Sr5Al9 (R-3m) / DFT (r2SCAN) / formation energy -0.30 eV/atom
COV<sub>2</sub> (R-3m, rhombohedral) / DFT (r2SCAN) / formation energy -1.33 eV/atom
GeN<sub>2</sub>Zn (R-3m, rhombohedral) / DFT-PBEsol / formation energy 0.06 eV/atom
Ti3FeB5 (Cmcm) / DFT (r2SCAN) / formation energy -0.95 eV/atom
CeHfO<sub>4</sub> (P2<sub>1</sub>, monoclinic) / DFT (r2SCAN) / formation energy -3.67 eV/atom
IrPdSi<sub>2</sub> (P4/mmm, tetragonal) / PET-OMat-S (machine-learned potential) / formation energy -0.26 eV/atom
As<sub>2</sub>Ba<sub>2</sub>Mn<sub>4</sub>Se<sub>3</sub> (I-4m2, tetragonal) / r²SCAN+rVV10 / formation energy -1.19 eV/atom
CoLaNaO<sub>3</sub> (P4/mmm, tetragonal) / r²SCAN+U / formation energy -2.29 eV/atom
Hf<sub>2</sub>O<sub>6</sub>Po (P-31m, trigonal) / DFT (r2SCAN) / formation energy -2.79 eV/atom
FeO (P4<sub>2</sub>/mmc, tetragonal) / r²SCAN+U / formation energy -1.38 eV/atom [experimental value: FeO (Fm-3m): formation enthalpy = -272 kJ/mol (powder, tabulated thermochemical value)]
AgI (Pnma, orthorhombic) / DFT (r2SCAN) / formation energy -0.28 eV/atom [experimental value: AgI (phase not stated): formation enthalpy = -61.8 kJ/mol, or -0.32 eV/atom (298 K)]
ordered K<sub>0.25</sub>Na<sub>0.75</sub>MgF<sub>3</sub> (Im-3, cubic) / DFT (r2SCAN) / formation energy -3.52 eV/atom
SrSi2 (P-3m1) / DFT-PBE / formation energy -0.36 eV/atom [experimental value: SrSi2 (I41/amd): formation enthalpy = -120.9 kJ/mol (298 K, Knudsen effusion mass spectrometry and weight loss)]
ordered Cs<sub>0.25</sub>Rb<sub>0.75</sub>H (Pm-3m, cubic) / DFT (r2SCAN) / formation energy -0.25 eV/atom
SbTl<sub>3</sub> (Fm-3m, cubic) / DFT (r2SCAN) / formation energy 0.01 eV/atom
TiNbCAs (P4/mmm) / MACE-MPA-0 (machine-learned potential) / formation energy -0.22 eV/atom
BiF<sub>6</sub>Na (R-3, rhombohedral) / DFT (r2SCAN) / formation energy -2.34 eV/atom
AsSb<sub>3</sub>Se<sub>2</sub>Te<sub>4</sub> (R3m, rhombohedral) / DFT (LDA) / formation energy -0.10 eV/atom
Fr<sub>2</sub>PoSe<sub>4</sub> (Cmcm, orthorhombic) / r²SCAN+rVV10 / formation energy -0.76 eV/atom
BC<sub>2</sub>Li (C2, monoclinic) / DFT (r2SCAN) / formation energy -0.29 eV/atom
β-AlB<sub>4</sub>Lu / r²SCAN+rVV10 / formation energy -0.55 eV/atom
Dy3TiBi5 (Pbcm) / r²SCAN+rVV10 / formation energy -0.67 eV/atom
O<sub>6</sub>Sn<sub>2</sub>SrZn (R3, rhombohedral) / hybrid DFT (HSE06) / formation energy -1.92 eV/atom
Al<sub>3</sub>PSb<sub>2</sub> (I-4m2, tetragonal) / DFT-PBE / formation energy -0.25 eV/atom